When SrAl2Zn2Ga2 (R-3m) is calculated with AM05, the theoretical bandgap energy is 0.00 eV.

We ran hybrid DFT (HSE06) on Li2MnCrO4 (C2/c) and found that its theoretical bandgap energy is 3.20 eV.

When Ba4ZrTi3O12 (I4mm) is calculated with GW (G₀W₀@r2SCAN), the theoretical bandgap energy is 3.80 eV.

When K2InGaF6 (R-3) is calculated with hybrid DFT (HSE06), the theoretical bandgap energy is 4.53 eV.

We ran hybrid DFT (HSE06) on La5MgIr3O16 (P-1) and found that its theoretical bandgap energy is 1.19 eV.

We ran r2SCAN+rVV10 on Hf3NbC2N2 (Pmm2) and found that its theoretical bandgap energy is 0.00 eV.

We ran rMS-RPBEl on VPd3Cu2 (P4/mmm) and found that its theoretical bandgap energy is 0.00 eV.

We ran hybrid DFT (HSE06) on HgZn4SeTe4 (Cm) (at 4.5 GPa) and found that its theoretical bandgap energy is 1.62 eV.

When La2SeS2 (Immm) is calculated with r2SCAN+rVV10, the theoretical bandgap energy is 2.46 eV.

We ran an optimally tuned hybrid with spin-orbit coupling on LAO (I4/mcm) and found that its theoretical bandgap energy is 5.71 eV. In experiments on LaAlO3 (amorphous), the band gap is 5.6 eV.

When Cd(OH)2 (Cm) is calculated with hybrid DFT (HSE06), the theoretical bandgap energy is 3.43 eV. As measured, Cd(OH)2 (P-3m1) has a band gap of 4.45 eV (nanostructure, 40 nm, optical absorption).

When HfSi5N8 (I-4) is calculated with hybrid DFT (HSE06), the theoretical bandgap energy is 4.75 eV.

We ran hybrid DFT (HSE06) on BaMgBiF (P4/nmm) and found that its theoretical bandgap energy is 1.50 eV. Experimentally, it has a band gap of 0.9 eV (LaOAgS-type (1111) tetragonal, powder, diffuse reflectance).

We ran hybrid DFT (HSE06) on ZrTi4Te8 (R-3m) and found that its theoretical bandgap energy is 0.00 eV.

We ran DFT (r2SCAN) on CaNb4Se8 (C2/m) and found that its theoretical bandgap energy is 0.00 eV.

When LaNi2As2 (P-3m1) (on the lattice of SrNi2As2) is calculated with r2SCAN+SOC, the theoretical bandgap energy is 0.00 eV.